First-principles data

BaHgSe2 in Pmc21, on the r2SCAN+rVV10 structure by evGW0 → calculated least direct gap 2.03 eV; vs observed: band gap = 1.56 eV (optical diffuse reflectance spectroscopy)
K14ZnGe16 in Pmn21 by r2SCAN meta-GGA → calculated least direct gap 1.15 eV
RbGdSeS in R3m by HSE06 hybrid DFT → calculated least direct gap 2.98 eV
C12H21N2NaS in P-1 by r2SCAN+rVV10 → calculated least direct gap 3.34 eV
CaNb2O3(PO4)2 in C2/c by GW (G0W0@r2SCAN) → calculated least direct gap 4.85 eV, quasiparticle weight at valence top 0.75, quasiparticle weight at conduction bottom 0.78, calculated band gap with spin-orbit coupling 4.82 eV, calculated least direct gap with spin-orbit coupling 4.84 eV
C11H14N4O5 in P-1 by HSE06 hybrid DFT → calculated least direct gap 4.39 eV, calculated band gap with spin-orbit coupling 4.33 eV
CeVO4Cl in C2/m by r2SCAN meta-GGA → calculated least direct gap 1.42 eV
Mg2Al4Si5O18 in Cccm by HSE06 hybrid DFT → calculated least direct gap 6.72 eV, calculated band gap with spin-orbit coupling 6.72 eV